compound	space group	case	method	remark	result	measured
Fe1 Ge1 Mg2 Rh4	P4/mmm	neutral germanium vacancy defect, 32-atom cell	r2SCAN+rVV10	-	density of states within about 0.4 eV of the Fermi energy 0.391 states/eV per atom; spin polarization P close to the Fermi level 1.63 %; net magnetic moment of the simulation cell (spin only) 18.18 μB; largest on-site spin moment 3.520 μB	-
Ga3 Os1	P4_2/mnm	silicon on the gallium site, site 8j at 0.35 0.35 0.27	r2SCAN with HSE06 band edges	-	(1+/0) thermodynamic transition level above the valence band edge 1.14 eV; (1+/0) thermodynamic transition level below the conduction band edge 0.01 eV	-
Cr8 Nb3 Zn1	P3m1	-	PBEsol+DMFT	-	largest persistent d-electron local moment in the paramagnet 0.226 μB; largest equal-time local magnetic moment of any d shell 1.994 μB; quasiparticle mass enhancement factor m*/m_b 1.248	-
Li3 Mn1 O6 Ta1	C2	-	r2SCAN+U	-	average volume per atom 9.8 A^3/atom	-
tetragonal Hf3Ge2(100)/orthorhombic GeS(100) junction, fit 3	-	-	r2SCAN+rVV10	-	shortest nearest-neighbor distance across the interface 2.45 Å; dipole-induced potential shift at the interface -0.610 eV	-
SnS	P3m1	-0.75% biaxial strain in the (0001) plane	DFT-LDA	doubtful: it relaxed to a cell whose proportions differ from the given one's by over 8%	average volume per atom 24.0 A^3/atom	unstrained SnS (Pnma): volume = 24.19 Å³/atom (diffraction)
interface between Lu3Si5 and Si(001), with Se segregation	-	-	r2SCAN with HSE06 band edges	this method failed its lab check	Φ_Bn 0.00 eV; Φ_Bp 1.12 eV	-
film of La(111) on Mo2N(001) (anti-anatase type)	-	-	r2SCAN+rVV10	this method failed its lab check	separation work 2.88 J/m2; work of adhesion W_ad (at most 2γ_metal) 1.70 J/m2; θ_c 0 degrees	-